Computed values

## Y5SiS4 (space group I4/m)
r²SCAN results
abs. cross section per particle volume (small sphere in water, 400–700 nm): 20 μm²/μm³
abs. cross section per particle volume (small sphere in water, 700–1350 nm): 25 μm²/μm³

## TlPbNpCl₆ (space group P-31c, no. 163)
r²SCAN+U results
volume per atom: 35.1 Å³ per atom

## BiInTeS2 (space group P21/m), interstitial H, in the growth that favours it most
r²SCAN+rVV10 with HSE06 band edges results
formation energy for E_F in the middle of the band gap: 0.93 eV

## Li6UO6 (space group R-3m), (10-11) surface, 15.5 Å film
HSE results
mean nearest-neighbour (NN) spacing: 1.933 Å
geometric slab thickness excluding atomic radii: 13.69 Å
shortest interatomic contact: 1.876 Å

## rubidium metavanadate (RbVO₃) (space group Pbcm, no. 57), conduction electrons
HSE06 with spin–orbit coupling results
remark: The electrons are so heavy that they may hop rather than move in bands, which the calculation assumes
(S²σ/τ)_max at T = 300 K: 12 ×10¹⁰ W/(m K² s)
(S²σ/τ)_max at T = 600 K: 19 ×10¹⁰ W/(m K² s)
(S²σ/τ)_max at T = 900 K: 20 ×10¹⁰ W/(m K² s)

## Cs3Li2PuCl9 (space group P-3m1)
r²SCAN+U results
formation energy relative to the convex hull: 15 meV atom⁻¹
density: 3.61 g/cm³

## Tm-124 (Ba₂TmCu₄O₈)
r²SCAN results
maximum sphere-projected spin moment m_s without 4f moments: 0.47 μ_B

## CuMg₃₀NiO₃₂ (space group P4/mmm, no. 123)
r²SCAN+U results
electron effective mass m_n* (density of states): 12 m0
effective density of states in the conduction band at 300 K: 1.1e+21 cm^-3
spacing of the two lowest conduction bands in the spin channel of the CBM: 2.68 eV
energy distance to the bottom of the conduction band of opposite spin: 3.21 eV
hole effective mass m_h*: 2.1 m0
density of states effective mass of holes: 4.6 m0

## K2CePuO6 (space group Fm-3m)
r²SCAN results
formation energy relative to the convex hull: 54 meV atom⁻¹
cohesive energy: 5.39 eV/atom
density: 5.85 g/cm³
E_form (SOC): -2.846 eV/atom

## Sr₂CdTeO₆ (space group P2₁/c, no. 14), V_O center
the study of a defect in HSE06 (with r²SCAN's lattice and size correction) results
HSE06 donor charge transition level below the conduction band minimum: 1.30 eV
HSE06-calculated depth of the deepest anion vacancy defect level, measured from the nearer of the VBM and CBM: 1.33 eV

## digallium pentatelluride (Ga₂Te₅) (space group I4/m, no. 87)
HSE06 with spin–orbit coupling results
undoped Seebeck coefficient at 900 K: -214 uV/K

## CsCdAsSe₃ (space group P2₁/c, no. 14), Sn_As center
HSE results
charge-state transition level (+1/0) referenced to the VBM: 0.85 eV
charge-state transition level (+1/0) under the CBM: 1.98 eV
charge-state transition level (0/-1) referenced to the VBM: 1.14 eV
charge-state transition level (0/-1) under the CBM: 1.69 eV

## CeTbAgS₄ (space group Imma, no. 74)
r²SCAN+rVV10 shifted to the HSE06 gap results
long-wavelength refractive index: 2.60
high-frequency dielectric constant: 6.77
optical constant n at 589 nm: 3.14
long-wavelength refractive-index anisotropy: 0.064
birefringence Δn at 589 nm: 0.094
photon energy hν at the 1 per micron onset of direct absorption: 2.16 eV

## HfNb₃O₆ (space group R-3, no. 148)
r²SCAN shifted to the HSE06 gap results
calculated absorption onset relative to the band gap: 0.23 eV
photon energy hν at the 10 per micron onset of direct absorption: 2.96 eV
589 nm absorption coefficient due to k-conserving transitions: 0.00 per μm
ideal solar cell efficiency for a 0.5 μm thick absorber with direct absorption only: 15.4 %

## Hg3Tl6SeS2 (space group C2/m)
r²SCAN+rVV10 results
mean imaginary dielectric constant ε₂ due to interband transitions at wavelengths of 800 to 2500 nm: 2.5

## C54 titanium disilicide
vdW-DF2 results
isotropic shear modulus: 91.9 GPa
Young's modulus (isotropic average): 215 GPa
ν_iso: 0.170
stiffness matrix element C11: 238 GPa
stiffness matrix element C12: 12.0 GPa
stiffness matrix element C13: 72.5 GPa
experiment: shear modulus 116.9 GPa (single crystal, Hill average of Nakamura's measured elastic constants), Young's modulus 265 GPa, Poisson's ratio 0.24

## NdCuO2 (space group R-3m)
r²SCAN results
volume per atom: 17.2 Å³ per atom
experiment: volume 16.99 Å³/atom (diffraction)

## Co₂₁Sn₂B₆ (space group Fm-3m, no. 225), double counting: fixed, bands: pbesol, kelvin: 600
PBEsol+DMFT at 600 K with a fixed double counting results
minimum of the magnetic-ion character at the VBM and at the CBM (DMFT, 0 if gapless or if the gap is set by a wide band): 0.00 %
average long-lived magnetic moment of the Co atoms from DMFT: 0.39 μ_B

## BiCuO₄ (space group Cmmm, no. 65), +1% (001) biaxial strain
HISS results
remark: doubtful: it relaxed to a cell whose proportions differ from the given one's by over 8%
minimum optical phonon frequency ω_min at the Γ point (imaginary modes negative): -468.1 cm⁻¹

## Au₃Sn₂Ge₂ (space group C2/m, no. 12)
r²SCAN results
stiffness coefficient c46: -5.0 GPa

## Ba₃Ti₂O₇ (space group I4/mmm, no. 139)
r²SCAN results
volume per atom: 14.3 Å³ per atom

## MgTa₃B₈ (space group P6/mmm, no. 191)
r²SCAN results
bulk elastic modulus: 277 GPa

## molybdenum(IV) telluride (MoTe₂) (space group P-6m2, no. 187), Hᵢ center
r²SCAN+rVV10 with HSE06 band edges results
charge-state transition level (+1/0) referenced to the VBM: 0.99 eV
charge-state transition level (+1/0) under the CBM: 0.28 eV
charge-state transition level (0/-1) referenced to the VBM: 1.27 eV
charge-state transition level (0/-1) under the CBM: 0.00 eV

## NdCr4Al8 (space group I4/mmm)
r²SCAN results
plasma frequency: 2.08 eV
rms electron group velocity at E_F: 3.31 ×10⁵ m/s
ρλ: 39.0 ×10⁻¹⁶ Ω m²
plasma frequency along the direction where it is lowest: 1.67 eV
highest plasma frequency ω_p in any direction: 2.26 eV
ρλ product along the best axis: 33.5 ×10⁻¹⁶ Ω m²